In4P3As (space group P-4m2) was studied in r²SCAN, where its cell parameter a equals 4.211 Å and its c equals 11.91 Å.
Within PET-OMAD-S (machine-learned potential), Ba2Ca2As2O (space group I4/mmm) is found to have a C<sub>44</sub> of 19.69 GPa, a Poisson's ratio from the Hill-averaged bulk and shear moduli of 0.239, a speed of sound (longitudinal, polycrystalline) of 4.240 km s⁻¹, a transverse elastic wave velocity in the polycrystal of 2.482 km s⁻¹ and a θ<sub>D</sub> from the mean sound velocity of 276.1 K.
Within r²SCAN+rVV10 shifted to the HSE06 gap, Fr3O4At (space group Imm2) is found to have a long-wavelength index of refraction of 1.91, an ε<sub>∞</sub> of 3.64, an optical constant n at 589 nm of 1.97, an optical anisotropy Δn in the long-wavelength limit of 0.137, a birefringence at a wavelength of 589 nm of 0.163 and a V<sub>d</sub> of 19.
Within r²SCAN+rVV10, LuP3O9 (space group No. 9) is found to have a mean atomic volume of 13.9 Å³ per atom. Experiment gives LuP3O9 (R-3) a volume of 14.67 Å³/atom (100 K, diffraction).
Within r²SCAN, Zn<sub>4</sub>AgRhLa<sub>2</sub> (space group Amm2) is found to have a La 5d projected DOS at the Fermi level (states/eV per La atom) of 0.84, a La 4f projected DOS at the Fermi level (states/eV per La atom) of 0.12, a Rh 4d projected DOS at the Fermi level (states/eV per Rh atom) of 0.38, an Ag 4d projected DOS at the Fermi level (states/eV per Ag atom) of 0.041 and a Zn 3d projected DOS at the Fermi level (states/eV per Zn atom) of 0.009.
Within r²SCAN+rVV10, C<sub>5</sub>H<sub>8</sub>N<sub>4</sub>OS (space group P2<sub>1</sub>/c) is found to have a C 2p orbital occupancy per atom of 2.5, a DOS-weighted average of E − E<sub>VBM</sub> over occupied C 2p states of -5.87 eV, a H 1s orbital occupancy per atom of 0.5, a DOS-weighted average of E − E<sub>VBM</sub> over occupied H 1s states of -7.31 eV, an O 2p orbital occupancy per atom of 4.7 and a DOS-weighted average of E − E<sub>VBM</sub> over occupied O 2p states of -4.10 eV.
Within r²SCAN, Sn<sub>2</sub>In<sub>6</sub>Co (space group P-62m) is found to have a principal component of the electric field gradient at the cobalt site of 0.67 ×10²¹ V/m², a Co-site field-gradient asymmetry parameter of 0.00, a magnitude of the Co quadrupole coupling constant of 6.76 MHz, a highest-frequency Co NQR line of 1.45 MHz, a principal component of the electric field gradient at the tin site of 7.64 ×10²¹ V/m² and a Sn-site field-gradient asymmetry parameter of 0.00.
Within r²SCAN+U, TaCu<sub>6</sub>O<sub>8</sub> (space group F222) is found to have a Cu 3d projected DOS at the Fermi level (states/eV per Cu atom) of 0.086, a Ta 5d projected DOS at the Fermi level (states/eV per Ta atom) of 0.013 and an O 2p projected DOS at the Fermi level (states/eV per O atom) of 0.024.
PdMnSr<sub>4</sub>O<sub>8</sub> (space group Cmmm) was studied in r²SCAN+U, where its E<sub>form</sub> equals -2.42 eV atom⁻¹.
Within mBEEF, NaLaSe2 (space group R-3m) is found to have a mean atomic volume of 28.4 Å³ per atom.
Within r²SCAN, Ag<sub>7</sub>Y<sub>2</sub>O<sub>2</sub>Br<sub>7</sub>Cl<sub>2</sub> (space group I4/mmm) is found to have a density ρ of 5.87 g/cm^3, a formation energy ΔE<sub>cp</sub> relative to the most competing phases of 46 meV atom⁻¹ and a cohesive energy of the solid of 3.60 eV atom⁻¹.
amorphous 71.4SiO<sub>2</sub>-9.9Al<sub>2</sub>O<sub>3</sub>-18.7TiO<sub>2</sub> (mol%) was studied in r²SCAN (remark: a learned potential made the glass), where its static k value equals 5.759.
Hg<sub>3</sub>Fr<sub>2</sub>Po<sub>2</sub> (space group C2/m) was studied in r²SCAN+rVV10, where its average QTAIM charge of Fr equals 0.75 e, its average QTAIM charge of Hg equals -0.09 e and its average QTAIM charge of Po equals -0.61 e.
CrBaF<sub>6</sub> (space group Fm-3m) (spiral order, spins rotating in 120° steps) was studied in r²SCAN, where its electronic DOS in a window of about ±0.4 eV centered on the Fermi energy equals 0.525 states/eV per atom and its max. atomic spin moment m<sub>s</sub> equals 1.668 Bohr magnetons.
Holes in Ag2SiSe3 (space group Cmc21) was studied in HSE06 + spin-orbit coupling, where its maximum power factor divided by relaxation time at 600 K with a Seebeck coefficient magnitude of at least 100 μV/K equals 15 ×10¹⁰ W/(m K² s).
Within r²SCAN, LaZn3Ge2 (space group C2/m) is found to have a principal component of the electric field gradient at the lanthanum site of 3.84 ×10²¹ V/m², a La-site field-gradient asymmetry parameter of 0.60, a magnitude of the La quadrupole coupling constant of 19.1 MHz and a highest-frequency La NQR line of 3.95 MHz.
Al<sub>3</sub>YN<sub>4</sub> (space group Cm) was studied in r²SCAN, where its density ρ equals 3.84 g/cm^3, its formation energy ΔE<sub>cp</sub> relative to the most competing phases equals 276 meV atom⁻¹ and its cohesive energy of the solid equals 5.69 eV atom⁻¹.
Within TASK, Na3Li3ZnNi2O6 (space group P31m) is found to have a total magnetic moment per atom of 0.27 Bohr magnetons per atom.
a graphite contact to 1L-WSi<sub>2</sub>N<sub>4</sub> was studied in r²SCAN+rVV10, where its unrelaxed work of separation W<sub>sep</sub> equals 0.365 J/m^2, its equilibrium interlayer distance d<sub>eq</sub> equals 3.295 Å, its contact work function equals 4.311 eV and its change in E<sub>vac</sub> after adding the 2D layer equals 0.145 eV.
Within r²SCAN+rVV10, C<sub>2</sub>H<sub>3</sub>KS<sub>3</sub> (space group P2<sub>1</sub>/c) is found to have a calculated direct band gap of 2.51 eV.
FeMoO3 (space group C2/m) was studied in r²SCAN+U, where its magnetisation with non-collinear order allowed equals 0.00 T and its net magnetic moment per magnetic atom with unconstrained spin directions equals 0.00 Bohr magnetons.
BiOS (space group I4/mmm) was studied in r²SCAN+rVV10 shifted to the HSE06 gap, where its ordinary refractive index at 589 nm equals 3.62 and its real part of the refractive index for E ∥ c at 589 nm equals 3.08.
Within r²SCAN+U, ordered Ba<sub>0.5</sub>Sr<sub>0.5</sub>Fe<sub>2</sub>O<sub>4</sub> (space group Cmc2<sub>1</sub>) is found to have a ΔE to next VB (same spin) of 0.00 eV.
Sc<sub>2</sub>O<sub>3</sub> (space group C2/m) was studied in PBE0, where its calculated bandgap energy equals 6.35 eV. Experiment gives Sc2O3 (cubic, Ia-3) a band gap of 6.0 eV.